DFT results

Calculations on the (110) surface plane of Zn2CdRb2O4 (#12) (6.5 Å thin film) with GAM yield a surface IP of 3.91 eV.
Calculations on K2GeCl4F2 (C2/m) with r²SCAN yield an EFG Vzz (F) of 15.4 ×10²¹ V/m² and an EFG asymmetry parameter η at the F site of 0.01.
With r²SCAN, we obtain for La2AuSn8 (P4/mmm) a perceptual lightness L* of 88, a CIELAB a* of 1, a color parameter b* of 5 and a metric chroma C*ab of 5.
With r2SCAN, with independent particles, we obtain for RhNiSc4 (#97) a film extinction coefficient at 365 nm of 2.40 and a n_film(365 nm) of 2.50.
With r²SCAN, we obtain for TaCrAlC (P63mc) a minimum Cr–C interatomic distance of 2.00 angstrom, a minimum Ta–C interatomic distance of 2.18 angstrom and a minimum Cr–Al interatomic distance of 2.76 angstrom.
Calculations on Rb3YBr6 (R-3) with HLE16 yield a mean high-frequency relative permittivity of 2.257, an isotropically averaged refractive index n(λ → ∞) of 1.502 and a ne − no of 0.011.
With r²SCAN, we obtain for Sn6PtSr2 (#164) a DOS at the Fermi level of 0.41 per eV per atom.
Calculations on LaYV2O8 (I-4m2) (at 12 GPa) with r²SCAN yield a volume of 13.2 Å3/atom.
With BEEF-vdW, we obtain for Ir3Fe (#221) a volume of 14.1 Å3/atom.
With r2SCAN and r2SCAN+rVV10, we obtain for LaCaPTe (#160) a highest polar LO phonon frequency of 291 cm-1.
With r2SCAN+U, we obtain for Ni4Ag3SrO12 (#204) a saturation magnetic polarisation Js of 0.17 T and a spin polarization of the density of states at the Fermi level of 100 %.
With optB86b-vdW, we obtain for orthorhombic lead hafnate (#55) a unit cell dimension a of 5.854 angstrom, a lattice parameter b of 11.749 angstrom and a c lattice constant of 8.196 angstrom. Experiment gives it a = 5.84, b = 11.706, c = 8.175 Å (powder neutron diffraction, on the paper's own axes).
With r²SCAN, we obtain for Ru2CaAs2 (#139) a G of 58.6 GPa, a tensile modulus of 148 GPa, a Poisson's ratio of 0.26, a mass density of 7.19 g/cc, a bulk modulus −V(∂P/∂V) of 96.6 GPa and a universal elastic anisotropy index of 0.91.
Calculations on Rh2FeSe4 (#12) (at T = 300 K) with r²SCAN yield a lattice thermal conductivity κL in the a direction of 1.7 W/m·K, a lattice thermal conductivity along the b axis of 4.0 W/m·K and a lattice part of the thermal conductivity along c of 3.4 W/m·K.
With SevenNet-l3i5 (machine-learned potential), we obtain for Sn7S2SeTe4 (R3m) a formation energy per atom of -0.34 eV atom⁻¹.
Calculations on ZrP2S6 (#43) with r2SCAN+rVV10 yield an EFG Vzz (Zr) of -2.94 ×10²¹ V/m², an EFG asymmetry parameter η at the Zr site of 0.90, a magnitude of CQ(Zr) of 12.5 MHz, a position of the highest-frequency peak in the zirconium NQR spectrum of 3.36 MHz, an EFG Vzz (P) of 0.59 ×10²¹ V/m² and an EFG asymmetry parameter η at the P site of 0.74.
Calculations on Ag5Mg3F12 (P-62m) with r²SCAN (remark: metallic, and in good metals electrons carry most of the heat) yield a bulk/shear modulus ratio of 3.51, a longitudinal sound velocity of 4.44 km s⁻¹, a shear wave velocity of 2.02 km s⁻¹, an average elastic wave velocity vm of 2.27 km s⁻¹, a TD of 289 K and an amorphous limit of the lattice thermal conductivity of 0.86 W/m·K.
With AM05, we obtain for NiPt4Co3 (#139) a density of states within about 0.2 eV of the Fermi energy of 1.195 states/eV per atom, a degree of spin polarisation around EF of -62.30 % and a highest spin moment of any atom of 1.881 Bohr magnetons.
Calculations on ZnPdRhHf (#119) with r²SCAN yield a stiffness coefficient c11 of 233 GPa, a stiffness coefficient c12 of 155 GPa, a stiffness coefficient c13 of 156 GPa, a stiffness coefficient c33 of 253 GPa, a stiffness coefficient c44 of 89.3 GPa and a stiffness coefficient c66 of 117 GPa.
With r2SCAN with HSE06 band edges, we obtain for a vacant oxygen site (Va(O)) in Sr6YRhB6O18 (#148) (Wyckoff position 18f (0.01, 0.26, 0.19), at the chemical potential limit most favorable to the defect) (remark: further charges may be stable) a formation energy at the VBM for charge state +2 of -1.48 eV, a formation energy at the VBM for charge state +1 of 0.62 eV and a formation energy at the VBM for charge state 0 of 4.45 eV.
Calculations on PuRb2O2F4 (#12) with r²SCAN yield a minimum Pu–O interatomic distance of 1.77 angstrom, a minimum Pu–F interatomic distance of 2.20 angstrom and a minimum Rb–F interatomic distance of 2.86 angstrom.
With v2-sregTM, we obtain for a free-standing 2D crystal of AgBSe2 (#2) (1-layer-thick film) a surface EA of 3.98 eV.
Calculations on Zr3I2Br4 (P3m1) with r2SCAN+rVV10 shifted to the HSE06 gap yield a calculated offset of the absorption onset above the band gap of 0.81 eV, an E_onset (direct absorption, α = 10/μm) of 1.70 eV and an ideal solar conversion efficiency of a 0.5 micron thick PV cell without phonon-assisted absorption of 11.4 %.
With BEEF-vdW, we obtain for ScNi4In (Cmmm) a volume of 15.0 Å3/atom.